We ran PBE0 on chalcopyrite CuInTe₂ and found that its calculated maximum gap around the Fermi energy is 1.596 eV and its calculated electronic gap between occupied and empty levels is 1.596 eV. As measured, it has a band gap of 1.06 eV. When MgCd₂MnTe₄ [Pmm2, #25] is calculated with r²SCAN with spin–orbit coupling, the anisotropy constant K is 0.029 MJ/m³ and the magnetocrystalline anisotropy (MCA) is 0.048 meV per magnetic atom. We ran r²SCAN on TaNi₄Cu [F4̄3m, #216] and found that its unscreened free-carrier plasma energy ħω_p is 3.12 eV, its lowest plasmon frequency is 15.73 eV, its localized surface plasmon resonance quality factor −ε_1/ε_2 at 633 nm is 0.44, its percentage of solar radiation absorbed by an opaque slab is 36 %, its luminous transmittance of a 10 nm thick film is 23 % and its absorptive part ε_2 of the interband dielectric function averaged from 800 to 2500 nm is 67. We ran HSE06 with spin–orbit coupling on electrons in PbMgF6 [R-3] and found that its absolute Seebeck coefficient S(T = 300 K) at doping level N = 1e+18 cm⁻³ is -467 μV K⁻¹, its absolute Seebeck coefficient S(T = 300 K) at doping level N = 1e+19 cm⁻³ is -273 μV K⁻¹, its absolute Seebeck coefficient S(T = 300 K) at doping level N = 1e+20 cm⁻³ is -106 μV K⁻¹ and its absolute Seebeck coefficient S(T = 300 K) at doping level N = 1e+21 cm⁻³ is -26 μV K⁻¹. When C₁₀H₁₀Cl₂CdN₆O₂ [P1̄, #2] (under biaxial strain of +2.4% in the (001) plane) is calculated with PET-OMat-S+D3(BJ) (machine-learned potential), the volume is 11.1 A^3/atom. When MnCu₃Au₂ [Fddd, #70] is calculated with r²SCAN, the N_3d(E_F) of Mn in states/(eV·Mn atom) is 0.37, the N_3d(E_F) of Cu in states/(eV·Cu atom) is 0.092 and the N_5d(E_F) of Au in states/(eV·Au atom) is 0.061. We ran r²SCAN+rVV10 on Ba3AsBr2 [Immm] and found that its absorptive part of the interband relative permittivity at 3 eV is 3.3 and its absorptive part of the interband relative permittivity at 5 eV is 3.2. When wolframite-type NiMoO₄ (under biaxial strain of +1% in the (010) plane) is calculated with MACE-MPA-0 (machine-learned potential) (remark: not the ground state; without LO-TO splitting), the top zone-centre optical mode is 789 1/cm. Experimentally, unstrained NiMoO4 (P2/c) has a highest zone-centre phonon of 852 cm⁻¹ (polycrystal, 295 K, Raman spectroscopy).